DFT results

compound  space group  system  experiment  method  result
SnTa3(110) slab  Pm-3n  Ta-terminated, with Ta and Ta beneath  -  r²SCAN  WF 3.6 eV
VTc2As  Fm-3m  -  -  r²SCAN+rVV10  K_0 264 GPa
Al3Ir  P63/mmc  Ta-for-Ir substitution, 25% Ta doping  -  PBEsol  N(E) within ~0.4 eV of E_F 0.296 states/eV per atom
Zn2Sn2AsBi3  C2  -  -  LDA  ΔH_f 0.0 eV atom⁻¹
CeBaI4  C2/c  -  -  r²SCAN+U  magnetization M 0.0 μB/atom
CdCu2SiTe2Se2  Fmm2  -  -  r²SCAN  Fröhlich effective mass for holes 0.53 m_e; Fröhlich effective mass for electrons 0.11 m_e
ordered RbI0.75Cl0.25  Cmmm  -  -  r²SCAN+rVV10  mean atomic volume 45 Å³/atom
C54 TiSi2  Fddd  -  a = 4.8, b = 8.268, c = 8.552 Å (diffraction, on the paper's own axes), density = 4150 kg/m³ (orthorhombic)  r²SCAN  lattice parameter a 4.776 Å; b-axis lattice constant 8.226 Å; c lattice constant 8.527 Å; density ρ 4.125 g cm⁻³; mean nearest-neighbour distance 2.529 Å